Calculated properties

compound	space group	system	experiment	functional	remark	result
LaSnF7	P21	-	-	r²SCAN	-	max. EO coefficient r_ij 0.81 pm/V; maximum electro-optic figure of merit n³r 2.58 pm/V; maximum electro-optic figure of merit n³r/ε (ε along the field) 0.38 pm/V
Hf2GeN4	No. 62	-	-	r²SCAN	-	mean atomic volume 11.2 Å3/atom
BaCa2Te3	No. 164	calculated at 300 K	-	r2SCAN+rVV10	-	intragrain lattice thermal conductivity along a for a grain size of 100 nm 3.0 W/(m K); single-grain lattice thermal conductivity κ_l (b axis, 100 nm grain) 3.0 W/(m K); phonon thermal conductivity in the c direction inside one 100 nm grain 2.9 W/(m K)
CaCr2F10	No. 5	-	-	r2SCAN+U and HSE06	has imaginary modes	electronic part of the relative permittivity (ε_el) 2.23; RI 1.49; birefringence 0.039; sub-gap reflectivity R 0.039; electronic polarizability 13.3 Å³ per formula unit; maximum polar LO phonon wavenumber 796 cm⁻¹
xenotime thulium(III) phosphate	-	-	volume 11.62 Å³/atom (diffraction)	vdW-DF3-opt2	-	mean atomic volume 11.6 Å3/atom
Sc6Zr2O	No. 12	(100) face, 5.8-Å-thick slab	-	r²SCAN	-	γ_surf 1.41 J m⁻²
Mg4Al3	No. 191	-	-	r²SCAN	-	ε_2^inter(3 eV) 5.3; ε_2^inter(5 eV) 1.2
I4/mmm Ba2ZrO4 (001)/F-43m GaSb (100) heterostructure, lattice match 2	-	-	-	r2SCAN+rVV10 with HSE06 band edges	-	valence band step from GaSb to Ba2ZrO4 -3.39 eV; conduction band step from GaSb to Ba2ZrO4 0.607 eV
L21 TiMnCo2	-	-	-	r²SCAN	-	nearest-neighbour Mn–Co distance 2.53 Å; nearest-neighbour Ti–Co distance 2.53 Å
Ba2LaSbO6	No. 148	Mg-on-La substitution	-	r2SCAN with HSE06 band edges	-	(0/-) defect level above the top of the valence band 1.06 eV; (0/-) defect level below the bottom of the conduction band 4.79 eV
Ti4TaC5	No. 87	under 10 GPa pressure	-	r²SCAN	-	mean atomic volume 10.0 Å3/atom
AuSiF6	No. 2	-	-	r2SCAN+rVV10	-	c_v at 298 K 0.449 J/g·K
V2MnFe	No. 123	-	-	r2SCAN+SOC	-	V orbital moment for magnetization along the c axis -0.026 μB; orbital moment of V for a-axis magnetisation -0.026 μB
YPd3Zn2	P6/mmm	-	-	r²SCAN	-	plasma energy ħω_p 4.84 eV; r.m.s. Fermi speed 6.06 ×10⁵ m/s; bulk resistivity × electron mean free path 14.1 ×10⁻¹⁶ Ω m²; smallest principal plasma frequency 3.62 eV; plasma frequency along the direction where it is highest 6.64 eV; electrical resistivity times electron mean free path (ρ·λ) for transport along the best axis 8.72 ×10⁻¹⁶ Ω m²
WNiCu2	P4mm	-	-	HSE06	-	formation energy from the elements 0.21 eV/atom
CsNa2AsO4	No. 121	-	-	PET-MAD-S 1.6 (machine-learned potential)	-	Hill-averaged shear modulus G_H 18.29 GPa; Young's modulus E in the Hill approximation 48.53 GPa; single-crystal elastic constant C11 86.49 GPa; single-crystal elastic constant C12 38.21 GPa; single-crystal elastic constant C13 29.59 GPa; single-crystal elastic constant C33 61.61 GPa
Pb3BeN2O	No. 123	-	-	PBEsol	-	lowest zone-center optical phonon frequency (negative if imaginary) -218.1 cm⁻¹
RuPt	P4/nmm	-	-	r²SCAN	-	average interband ε₂ between 800 and 2500 nm 99
calcium copper titanium oxide	No. 204	calculated at 600 K	-	r²SCAN	-	wavenumber below which modes carry 50% of the heat in a polycrystal with 100 nm grains 122 cm⁻¹; wavenumber below which modes carry 90% of the heat in a polycrystal with 100 nm grains 327 cm⁻¹
CsRhF4	No. 2	-	-	r²SCAN	-	energy above the ground-state hull 0.0 meV/atom; energy of cohesion 3.88 eV/atom; theoretical density 4.71 g/cc
Cd(H2PO3)2·H2O	No. 2	electron transport	-	HSE06+SOC	-	300 K Seebeck coefficient when doped to 1e+18 carriers per cubic centimeter -607 μV/K; 300 K Seebeck coefficient when doped to 1e+19 carriers per cubic centimeter -409 μV/K; 300 K Seebeck coefficient when doped to 1e+20 carriers per cubic centimeter -215 μV/K; 300 K Seebeck coefficient when doped to 1e+21 carriers per cubic centimeter -50 μV/K
AsP	No. 166	two-dimensional structure, 3-layer-thick film	-	rVV10	-	cleavage energy E_cl 0.51 J m⁻²
Mg2FeRuO6	No. 146	-	-	r2SCAN+U	-	energy above the ground-state hull 6 meV/atom; theoretical density 4.89 g/cc
Hf2CuSi4	No. 63	-	-	r2SCAN, with independent particles	-	film extinction coefficient at 365 nm 2.72; n (film, λ = 365 nm) 3.02